Computed values

PBE0 gives CdSiO3 (space group P21/c) a calculated band gap E<sub>g</sub> of 5.2 eV. Experimentally, CdSiO3 (P21/c) has a band gap of 5.1 eV (powder, 10 K, synchrotron UV-VUV luminescence excitation edge).